formula	space group	system	method	remark	result	measured
tetragonal scheelite VBiO4	-	-2% [001] uniaxial strain	PBEsol	-	atomic volume 12 Å³ per atom	unstrained VBiO4 (Pbcn): volume 13.51 Å³/atom (diffraction)
RhPdAs	P4/nmm	-	TASK	-	DOS within ~0.2 eV of EF 0.138 states/eV per atom	-
Rh3CaC	Pm-3m, no. 221	-	r²SCAN with spin–orbit coupling	-	total spin magnetisation (μ₀M_spin) 0.08 T	-
Pnma Sr2Ge(100) with a Fm-3m NbN(100) overlayer	-	-	r²SCAN+rVV10	this method failed a lab check: work of separation	W_sep 0.816 J m⁻²	-
FeCuAgF6	C2/c, no. 15	-	r²SCAN+U	-	electron band mass 44.00 m0	-
Bi2OS2	Cmc2_1, no. 36	-	r2SCAN	-	cell length a 3.924 Å; lattice parameter b 15.40 Å; c-axis lattice parameter 7.518 Å; crystal density 7.282 g/cm^3; average nearest-neighbor distance 2.439 Å	-
Pt5La6	C2/m, no. 12	-	r2SCAN	-	imaginary part of the interband dielectric function at 0.5 eV 58; imaginary part of the interband dielectric function at 0.75 eV 32; imaginary part of the interband dielectric function at 1 eV 31; imaginary part of the interband dielectric function at 1.25 eV 31; imaginary part of the interband dielectric function at 1.5 eV 31; imaginary part of the interband dielectric function at 2 eV 13	-
Sn2W	I4/mcm, no. 140	-	PBEsol	-	Poisson's ratio (Hill) 0.242; longitudinal wave velocity of the polycrystalline aggregate 4.728 km/s; transverse sound velocity vt of the polycrystalline aggregate 2.758 km/s; Debye temperature from elastic constants 333.2 K	-
Cu2Ni3W	P4/mmm, no. 123	-	PET-OMat-S (machine-learned potential)	-	atomic volume 12 Å³ per atom	-
Al2SeS2	Cc, no. 9	-	r²SCAN+rVV10	-	E_f -1.2 eV/atom	-
RhGe2Te2Se2	C2/m, no. 12	-	r²SCAN+rVV10	-	D(EF) with spin-orbit interaction 0.31 per eV per atom	-
BaRbPO4	Pnma, no. 62	T = 300 K	r2SCAN	-	lattice thermal conductivity along the a axis 1.3 W m⁻¹ K⁻¹; b-axis lattice thermal conductivity 1.2 W m⁻¹ K⁻¹; lattice thermal conductivity along the c axis 1.0 W m⁻¹ K⁻¹	-
U3K2Te4O18	P-1, no. 2	-	r2SCAN	-	hole mass mh at 12 degrees from [101] 2.9 m0; hole mass mh at 18 degrees from [11−1] 5.0 m0; hole effective mass at 18° from the b axis 7.9 m0	-
AlCo3Zr2	P6_3/mmc, no. 194	(10-10) facet, 13.1 Å thick film	PBEsol	-	γ_surf 2.5 J m⁻²	-
CdZnSeTe	Cc	(010) surface, 17.2 Å film	HSE06	-	computed smallest direct gap 2.088 eV	-
Hf2OS3	Pnma, no. 62	-	r²SCAN+rVV10	-	computed VBM–CBM gap 1.5 eV	-
InEu2SbO7	Imma, no. 74	-	HSE06	-	computed smallest direct gap 2.62 eV	-
CuBi2AgO2S2	P-4m2, no. 115	O-site vacancy, 1d position, fractional coordinates 0, 0, 0.5, optimal growth conditions for forming this defect	r²SCAN with HSE06 band edges	further charges may be stable; By its imaginary polar vibration the perfect crystal would distort at 0 K, and these numbers are for the undistorted form	defect formation energy at the valence band maximum (q = 0) 1.57 eV	-
LaAuOSe	Cmme	(111) surface, ending in half a plane of Au over Se, from the bulk band edges	r2SCAN	-	VBM depth below vacuum 5.1 eV	-
Cu5Y4La	P4/mmm, no. 123	-	r2SCAN	-	bandwidth of hyperbolic dispersion 0.00 eV; mean interband ε″ (800–2500 nm) 30	-
GaGeV8S16	P-4m2, no. 115	-	r2SCAN	-	first-order pressure coefficient of the electronic gap 12.6 meV/GPa; computed slope of Eg versus the natural logarithm of volume -0.90 eV; logarithmic volume derivative of the magnetic moment 1.03; bulk modulus 71.7 GPa	-
ScCaNaF6	P4_2nm, no. 102	-	r2SCAN	-	per-atom electron population of the occupied Sc(3d) states 1.0; scandium 3d band centre (filled states only, valence band top at zero) -1.81 eV; per-atom electron population of the occupied F(2p) states 5.7; fluorine 2p band centre (filled states only, valence band top at zero) -1.10 eV	-
BeNaAs	P4/nmm, no. 129	-	PBEsol	-	lowest Γ-point phonon frequency excluding acoustic modes (imaginary reported as negative) 101.6 cm⁻¹; average high-frequency dielectric constant 8.496; average lattice thermal conductivity at 300 K 8.415 W m⁻¹ K⁻¹; lattice thermal conductivity perpendicular to the c axis at 300 K 10.79 W m⁻¹ K⁻¹; average lattice thermal conductivity of the isotopically pure crystal at 300 K 8.415 W m⁻¹ K⁻¹; isotropically averaged refractive index n(λ → ∞) 2.915	-
Ag2S	Pn-3m, no. 224	-	HSE06	-	atomic volume 27 Å³ per atom	Ag2S (P21/c): volume 17.97 Å³/atom (diffraction)